DFT results

At the r²SCAN level, Ba2NF (space group #227) shows a bulk over shear modulus of 1.94, a longitudinal sound speed of 4.02 km/s, a transverse sound speed of 2.22 km/s, a mean sound speed of 2.47 km/s, a Debye temperature of 259 K and a minimum lattice thermal conductivity of 0.58 W/(m K).

According to r2SCAN+rVV10, Rb3CuSe2 (space group R-3c) has a bulk over shear modulus of 3.24, a longitudinal sound speed of 2.71 km/s, a transverse sound speed of 1.27 km/s, a mean sound speed of 1.43 km/s, a Debye temperature of 127 K and a minimum lattice thermal conductivity of 0.26 W/(m K).

According to r²SCAN, Sc2Mg2Ti (space group #139) (remark: metallic, and in good metals electrons carry most of the heat) has a bulk over shear modulus of 1.64, a longitudinal sound speed of 5.91 km/s, a transverse sound speed of 3.43 km/s, a mean sound speed of 3.81 km/s, a Debye temperature of 402 K and a minimum lattice thermal conductivity of 0.90 W/(m K).

At the r2SCAN+rVV10 level, Ca3GeTe4 (space group #31) shows a bulk over shear modulus of 1.60, a longitudinal sound speed of 3.89 km/s, a transverse sound speed of 2.27 km/s, a mean sound speed of 2.52 km/s, a Debye temperature of 238 K and a minimum lattice thermal conductivity of 0.47 W/(m K).

According to r²SCAN, Ca3Cu2Zn2Si4 (space group #71) (remark: metallic, and in good metals electrons carry most of the heat) has a bulk over shear modulus of 1.59, a longitudinal sound speed of 5.93 km/s, a transverse sound speed of 3.46 km/s, a mean sound speed of 3.84 km/s, a Debye temperature of 430 K and a minimum lattice thermal conductivity of 1.0 W/(m K).

At the r²SCAN level, Sr2Pt3AgGe4 (space group P-4m2) (remark: metallic, and in good metals electrons carry most of the heat) shows a bulk over shear modulus of 2.85, a longitudinal sound speed of 3.96 km/s, a transverse sound speed of 1.93 km/s, a mean sound speed of 2.17 km/s, a Debye temperature of 238 K and a minimum lattice thermal conductivity of 0.59 W/(m K).

At the r²SCAN level, Mn5B2P (space group #140) (remark: metallic, and in good metals electrons carry most of the heat) shows a bulk over shear modulus of 1.35, a longitudinal sound speed of 7.31 km/s, a transverse sound speed of 4.46 km/s, a mean sound speed of 4.92 km/s, a Debye temperature of 682 K and a minimum lattice thermal conductivity of 2.0 W/(m K).

At the r²SCAN level, tetragonal Pr2MoO6 (space group #142) shows a bulk over shear modulus of 2.19, a longitudinal sound speed of 5.45 km/s, a transverse sound speed of 2.90 km/s, a mean sound speed of 3.25 km/s, a Debye temperature of 395 K and a minimum lattice thermal conductivity of 1.0 W/(m K).

At the r²SCAN level, Ca2NiRuSn4 (space group #38) (remark: metallic, and in good metals electrons carry most of the heat) shows a bulk over shear modulus of 1.76, a longitudinal sound speed of 4.32 km/s, a transverse sound speed of 2.46 km/s, a mean sound speed of 2.73 km/s, a Debye temperature of 291 K and a minimum lattice thermal conductivity of 0.66 W/(m K).

At the r²SCAN level, PrIr3B2 (space group #191) (remark: metallic, and in good metals electrons carry most of the heat) shows a bulk over shear modulus of 3.02, a longitudinal sound speed of 4.73 km/s, a transverse sound speed of 2.27 km/s, a mean sound speed of 2.55 km/s, a Debye temperature of 316 K and a minimum lattice thermal conductivity of 0.90 W/(m K).

At the r2SCAN+U level, quadruple perovskite CaCu3Mn4O12 shows a bulk over shear modulus of 1.67, a longitudinal sound speed of 8.32 km/s, a transverse sound speed of 4.80 km/s, a mean sound speed of 5.33 km/s, a Debye temperature of 754 K and a minimum lattice thermal conductivity of 2.3 W/(m K).

At the r2SCAN+U level, Fe2(SeO3)3 (space group #176) shows a bulk over shear modulus of 1.68, a longitudinal sound speed of 3.70 km/s, a transverse sound speed of 2.13 km/s, a mean sound speed of 2.37 km/s, a Debye temperature of 290 K and a minimum lattice thermal conductivity of 0.75 W/(m K).

At the r²SCAN level, Mg3ZrRh2 (space group #38) (remark: metallic, and in good metals electrons carry most of the heat) shows a bulk over shear modulus of 1.76, a longitudinal sound speed of 4.96 km/s, a transverse sound speed of 2.82 km/s, a mean sound speed of 3.14 km/s, a Debye temperature of 356 K and a minimum lattice thermal conductivity of 0.86 W/(m K).

According to r2SCAN+U, FeTi(PO4)2 (space group #1) has a bulk over shear modulus of 3.04, a longitudinal sound speed of 7.59 km/s, a transverse sound speed of 3.63 km/s, a mean sound speed of 4.08 km/s, a Debye temperature of 527 K and a minimum lattice thermal conductivity of 1.6 W/(m K).

At the r²SCAN level, SrMg7Zn5 (space group #44) (remark: metallic, and in good metals electrons carry most of the heat) shows a bulk over shear modulus of 1.50, a longitudinal sound speed of 4.97 km/s, a transverse sound speed of 2.95 km/s, a mean sound speed of 3.27 km/s, a Debye temperature of 359 K and a minimum lattice thermal conductivity of 0.82 W/(m K).

According to r²SCAN, YPS4 (space group #142) has a bulk over shear modulus of 1.79, a longitudinal sound speed of 5.10 km/s, a transverse sound speed of 2.88 km/s, a mean sound speed of 3.21 km/s, a Debye temperature of 336 K and a minimum lattice thermal conductivity of 0.75 W/(m K).

According to r²SCAN, MgV6Ge6 (space group #191) (remark: metallic, and in good metals electrons carry most of the heat) has a bulk over shear modulus of 1.64, a longitudinal sound speed of 6.38 km/s, a transverse sound speed of 3.70 km/s, a mean sound speed of 4.10 km/s, a Debye temperature of 493 K and a minimum lattice thermal conductivity of 1.2 W/(m K).

At the r²SCAN level, Ho5Au2Sb (space group #140) (remark: metallic, and in good metals electrons carry most of the heat) shows a bulk over shear modulus of 2.53, a longitudinal sound speed of 3.20 km/s, a transverse sound speed of 1.63 km/s, a mean sound speed of 1.83 km/s, a Debye temperature of 184 K and a minimum lattice thermal conductivity of 0.41 W/(m K).

According to r2SCAN+rVV10, RbK2BiBr6 (space group #146) has a bulk over shear modulus of 3.93, a longitudinal sound speed of 2.30 km/s, a transverse sound speed of 1.00 km/s, a mean sound speed of 1.13 km/s, a Debye temperature of 99 K and a minimum lattice thermal conductivity of 0.21 W/(m K).

According to r²SCAN, Sr2Ir4Ga3Sn (space group P-4m2) (remark: metallic, and in good metals electrons carry most of the heat) has a bulk over shear modulus of 3.04, a longitudinal sound speed of 4.02 km/s, a transverse sound speed of 1.92 km/s, a mean sound speed of 2.16 km/s, a Debye temperature of 238 K and a minimum lattice thermal conductivity of 0.60 W/(m K).

According to r2SCAN+rVV10, C22H18N4O4 (space group P-1) has a bulk over shear modulus of 2.38, a longitudinal sound speed of 4.18 km/s, a transverse sound speed of 2.17 km/s, a mean sound speed of 2.43 km/s, a Debye temperature of 349 K and a minimum lattice thermal conductivity of 1.1 W/(m K).

At the r²SCAN level, MnInZrSe3 (space group #63) (remark: metallic, and in good metals electrons carry most of the heat) shows a bulk over shear modulus of 1.78, a longitudinal sound speed of 3.17 km/s, a transverse sound speed of 1.80 km/s, a mean sound speed of 2.00 km/s, a Debye temperature of 206 K and a minimum lattice thermal conductivity of 0.45 W/(m K).

According to r²SCAN, Mn2VS4 (space group #2) (remark: metallic, and in good metals electrons carry most of the heat) has a bulk over shear modulus of 1.64, a longitudinal sound speed of 5.55 km/s, a transverse sound speed of 3.22 km/s, a mean sound speed of 3.57 km/s, a Debye temperature of 410 K and a minimum lattice thermal conductivity of 0.99 W/(m K).

At the r²SCAN level, RhIn2 (space group P4/mmm) (remark: metallic, and in good metals electrons carry most of the heat) shows a bulk over shear modulus of 2.26, a longitudinal sound speed of 4.46 km/s, a transverse sound speed of 2.35 km/s, a mean sound speed of 2.63 km/s, a Debye temperature of 283 K and a minimum lattice thermal conductivity of 0.67 W/(m K).

According to r²SCAN, Ca3Ga4Ge2 (space group #12) (remark: metallic, and in good metals electrons carry most of the heat) has a bulk over shear modulus of 1.30, a longitudinal sound speed of 5.00 km/s, a transverse sound speed of 3.08 km/s, a mean sound speed of 3.40 km/s, a Debye temperature of 359 K and a minimum lattice thermal conductivity of 0.78 W/(m K).

According to r²SCAN, EuPdP (space group #194) (remark: metallic, and in good metals electrons carry most of the heat) has a bulk over shear modulus of 2.28, a longitudinal sound speed of 4.30 km/s, a transverse sound speed of 2.26 km/s, a mean sound speed of 2.53 km/s, a Debye temperature of 274 K and a minimum lattice thermal conductivity of 0.65 W/(m K).

At the r²SCAN level, TiRuIrIn (space group #216) shows a bulk over shear modulus of 2.05, a longitudinal sound speed of 5.49 km/s, a transverse sound speed of 2.99 km/s, a mean sound speed of 3.33 km/s, a Debye temperature of 398 K and a minimum lattice thermal conductivity of 1.0 W/(m K).

According to r²SCAN, hcp Pb (space group #194) (remark: metallic, and in good metals electrons carry most of the heat) has a bulk over shear modulus of 4.25, a longitudinal sound speed of 2.29 km/s, a transverse sound speed of 0.97 km/s, a mean sound speed of 1.10 km/s, a Debye temperature of 104 K and a minimum lattice thermal conductivity of 0.24 W/(m K). In experiments on Pb (Fm-3m), the longitudinal speed of sound is 2050 m/s, the transverse speed of sound is 690 m/s, or 0.69 km/s (298 K, rolled) and the Debye temperature is 105 K (compiled low-temperature limit).

At the r²SCAN level, Sc5InSi2 (space group #140) (remark: metallic, and in good metals electrons carry most of the heat) shows a bulk over shear modulus of 1.47, a longitudinal sound speed of 6.21 km/s, a transverse sound speed of 3.71 km/s, a mean sound speed of 4.11 km/s, a Debye temperature of 443 K and a minimum lattice thermal conductivity of 0.99 W/(m K).

According to r²SCAN, BaRh2Ge4S6 (space group Pbca) has a bulk over shear modulus of 1.61, a longitudinal sound speed of 5.26 km/s, a transverse sound speed of 3.07 km/s, a mean sound speed of 3.40 km/s, a Debye temperature of 373 K and a minimum lattice thermal conductivity of 0.86 W/(m K).

According to r²SCAN, Ba2SrSi6 (space group #191) (remark: metallic, and in good metals electrons carry most of the heat) has a bulk over shear modulus of 3.55, a longitudinal sound speed of 4.33 km/s, a transverse sound speed of 1.96 km/s, a mean sound speed of 2.21 km/s, a Debye temperature of 227 K and a minimum lattice thermal conductivity of 0.55 W/(m K).

According to r²SCAN, Hf3InB (space group #221) (remark: metallic, and in good metals electrons carry most of the heat) has a bulk over shear modulus of 1.38, a longitudinal sound speed of 4.77 km/s, a transverse sound speed of 2.89 km/s, a mean sound speed of 3.20 km/s, a Debye temperature of 355 K and a minimum lattice thermal conductivity of 0.82 W/(m K).